Simulation summary

Y4PdAg2Al in R-3m
functional: r2SCAN
states at the Fermi level: 0.65 per eV per atom

monoclinic AuPO4 in #15, at 600 K
functional: r2SCAN
lattice thermal conductivity: 5.0 W/(m K)
isotopically pure lattice thermal conductivity: 5.0 W/(m K)
lattice thermal conductivity in 100 nm grains: 3.6 W/(m K)
lattice thermal diffusivity: 2.0 mm²/s
isochoric heat capacity: 2.53 MJ/(m³ K)
heat capacity weighted anharmonic linewidth percent of frequency: 3.4

monoclinic Ba3Al2Ge2 in #12
functional: r2SCAN
mean Bader basin volume (Ba): 31.0 Å³
mean Bader basin volume (Al): 28.2 Å³
mean Bader basin volume (Ge): 38.4 Å³

V(BF4)2 in C2/m
functional: r2SCAN+U+rVV10
energy above hull: 37 meV/atom
density: 2.96 g/cm³

Au(111) on top of Al2SiO5(101) (andalusite structure)
functional: r2SCAN+rVV10 with HSE06 band edges
electron barrier: 2.81 eV

Cs5TcO4F2 in Amm2
functional: r2SCAN+rVV10 shifted to the HSE06 gap
refractive index at long wavelengths: 1.72
electronic permittivity: 2.95
refractive index at 589 nm: 1.76
birefringence at long wavelengths: 0.010
birefringence at 589 nm: 0.010
onset of direct absorption at 1 per μm: 2.87 eV

orthorhombic CaIn2S4 in #66, In monovacancy
functional: r2SCAN with HSE06 band edges
zero phonon line (electron capture at charge -2): 1.39 eV
relaxation energy (electron capture at charge -2): 0.63 eV
mean phonon energy (electron capture at charge -2): 21 meV
lower bound on the Huang Rhys factor (electron capture at charge -2): 30.0
classical barrier to nonradiative capture (electron capture at charge -2): 0.23 eV
emission peak if radiative (electron capture at charge -2): 0.76 eV

C49 ZrSi2
functional: r2SCAN+rVV10
volume: 17 Å³/atom
measured: volume 16.71 Å³/atom (diffraction)

triclinic Co(AsF6)2 in #2
functional: r2SCAN+U+rVV10
electron density of states mass: 22 m_e
effective density of conduction states at 300 K: 2.6e+21 per cm³
distance to the next conduction band of its spin: 0.30 eV
hole mass: 50 m_e
hole mass within layers: 33 m_e
hole density of states mass: 24 m_e

orthorhombic SrOsO3 in #62
functional: r2SCAN
nearest neighbours (Os–O): 2.01 Å
nearest neighbours (Sr–O): 2.49 Å

monoclinic CoInTiS3 in #11, at 300 K
functional: r2SCAN+rVV10
frequency below which heat is carried (50%): 76 cm-1
frequency below which heat is carried (90%): 226 cm-1

TiTa2Rh in P4mm
functional: r2SCAN
shear modulus: 63.7 GPa
Young's modulus: 173 GPa
Poisson ratio: 0.36
density: 12.9 g/cm³
hydrostatic bulk modulus: 201 GPa
universal anisotropy index: 1.5

F-43m HoNiSb(110) deposited on F-43m InSb(110)
functional: r2SCAN+rVV10 with HSE06 band edges
remark: 4f levels left out
valence offset (film less substrate): 0.22 eV
conduction offset (film less substrate): 0.54 eV

hexagonal Hf6PtAl2 in #189
functional: r2SCAN
bulk modulus: 130 GPa

monoclinic ordered SiTe0.5Se1.5 in #8
functional: r2SCAN+SOC
undoped Seebeck coefficient (best conducting, 900 K): -665 μV/K
undoped Seebeck coefficient (second, 900 K): -440 μV/K
undoped Seebeck coefficient (third, 900 K): -56 μV/K

orthorhombic Ba2MoO5 in #33
functional: r2SCAN+SOC
valence spin splitting: 0.00 meV
conduction spin splitting: 0.00 meV